Calculated properties

crystal; space group; system; method; remark; result; measured
WNbRe2Te8; Imm2; -; SG4; doubtful: it includes the strain energy of another functional's geometry; E_f -0.06 eV/atom; -
Mg4NiAg; P4/mmm; -; DFT (r2SCAN); -; "interband contribution to ε2 at 0.5 eV 51; interband contribution to ε2 at 0.75 eV 26; interband contribution to ε2 at 1 eV 15; interband contribution to ε2 at 1.25 eV 12; interband contribution to ε2 at 1.5 eV 19; interband contribution to ε2 at 2 eV 26"; -
Mg2PdCu; P4/mmm; -; DFT (r2SCAN); -; "EFG Vzz (Mg) -0.10 ×10²¹ V/m²; asymmetry parameter η of the Mg EFG tensor 0.00; Mg NQCC (absolute value) 0.465 MHz; highest Mg NQR frequency 0.139 MHz; EFG Vzz (Pd) 1.64 ×10²¹ V/m²; asymmetry parameter η of the Pd EFG tensor 0.00"; -
Fr2Ga2SeS3; P1; -; r2SCAN+rVV10 shifted to the HSE06 gap; -; "energy at which direct absorption first reaches 1 per micrometre 4.07 eV; computed optical absorption onset relative to Eg 0.21 eV; energy at which direct absorption first reaches 10 per micrometre 4.58 eV; direct absorption coefficient at 589 nm 0.00 per μm; ideal solar cell efficiency for a 0.5 μm thick absorber with direct absorption only 0.0 %"; -
CrWN2; Amm2; (011) surface, ending in Cr over W; DFT (r2SCAN); -; work function φ 4.96 eV; -
Cs2Cd2SeS2; C2/m; -; r2SCAN+rVV10; -; cell volume per atom 32.2 Å3/atom; -
Eu(SO4)Cl; P21/c; -; DFT (r2SCAN); -; density of states at the Fermi level 0.43 per eV per atom; -
Y5TiP6; C2/m; -; DFT (r2SCAN); -; bulk modulus 96 GPa; -
(112) TiAl2Si surface; I4/mmm; -; RPBE; -; non-dissociative H2 adsorption energy with the RPBE functional -0.15 eV; -
Ba3PuZr2O9; P-3m1; -; r2SCAN+U; -; "Zr 4d orbital occupancy per atom 1.8; occupied Zr 4d band center relative to the valence band maximum -3.75 eV; O 2p orbital occupancy per atom 5.0; occupied O 2p band center relative to the valence band maximum -2.74 eV"; -
YF3; Cmcm; temperature: 300 K; DFT (r2SCAN); -; "lattice thermal conductivity κL 6.1 W/mK; isotopically pure lattice thermal conductivity 6.1 W/mK; κL at 100 nm grain size 4.9 W/mK; thermal diffusivity of the lattice 2.1 mm²/s; CV 2.95 MJ/(m³ K); heat-capacity-weighted relative anharmonic linewidth (% of phonon frequency) 2.6"; -
Rh2MnIn; P4/mmm; -; DFT (r2SCAN); -; "R(450 nm) 43 %; R(550 nm) 52 %; R(633 nm) 55 %; R(650 nm) 55 %"; -
B2 YMg; Pm-3m; -; BEEF-vdW; -; "elastic stiffness coefficient c33 55.8 GPa; elastic stiffness coefficient c44 39.3 GPa; elastic stiffness coefficient c66 39.3 GPa"; C44 = 39 GPa
Sc12HfAl3; P4/mmm; -; DFT (r2SCAN); -; "Hf-projected spin moment magnitude from a calculation with spin-orbit coupling 0.20 μ_B; net spin moment with SOC 2.74 μB per formula unit"; -
YCo2Ge2; I4/mmm; -; DFT (r2SCAN); -; "theoretical density 7.532 g cm⁻³; mean nearest-neighbour (NN) spacing 2.463 Å; lattice parameter along the a axis 3.923 Å; c-axis lattice parameter 10.08 Å; Co-site bond length averaged over the 4 nearest neighbours 2.313 Å"; a = 3.97, c = 10.06 Å (ThCr2Si2-type tetragonal, 300 K, powder x-ray diffraction)
(100) full-Heusler Pd2MnGe surface; -; terminated by half a layer of Pd, with MnGe beneath; DFT (r2SCAN); -; work function φ 4.43 eV; -
FeV2Se4; Cm; -; DFT (r2SCAN); -; electron band mass 1.90 m0; -
Ba5O4; I4/m; -; r2SCAN+rVV10; -; single-crystal elastic constant C16 2.4 GPa; -
Y2GeO5; Pnma; at 600 K; DFT (r2SCAN); -; "cubic anharmonic force as a percentage of the harmonic force at classical thermal displacements 20; 4ph percentage of the scattering rate of heat-carrying modes 6; coherence contribution to lattice thermal conductivity in percent 17"; -
RuNiCu3Al5; P4mm; -; DFT (r2SCAN); -; "density of electronic states g(E) within roughly 0.2 eV on either side of the Fermi level 0.205 states/eV per atom; G_Hill 86.24 GPa; polycrystalline Young's modulus (Hill) 218.7 GPa; elastic stiffness coefficient c11 232.4 GPa; elastic stiffness coefficient c12 131.0 GPa; elastic stiffness coefficient c13 115.5 GPa"; -
CuSiSbS; R3m; -; DFT (r2SCAN); -; "theoretical density 4.658 g cm⁻³; mean nearest-neighbour (NN) spacing 2.293 Å; lattice parameter along the a axis 3.961 Å; c-axis lattice parameter 19.32 Å; Sb-site bond length averaged over the 4 nearest neighbours 2.584 Å"; -
CuPd3Se6; R3; -; DFT (r2SCAN); -; "real part of the dielectric function at 633 nm -4.3; imaginary part of the dielectric function at 633 nm 21"; -
GaTi2V2S8; Imm2; -; DFT (r2SCAN); -; "single-crystal elastic constant C11 129 GPa; single-crystal elastic constant C12 32.9 GPa; single-crystal elastic constant C13 47.5 GPa; single-crystal elastic constant C22 139 GPa; single-crystal elastic constant C23 47.2 GPa; single-crystal elastic constant C33 113 GPa"; -
CuMg2(PO4)2; P-1; -; r2SCAN+U; -; "spin splitting between the valence band edges 0.12 eV; energy of the other spin channel's band edge above the conduction band minimum 2.94 eV"; -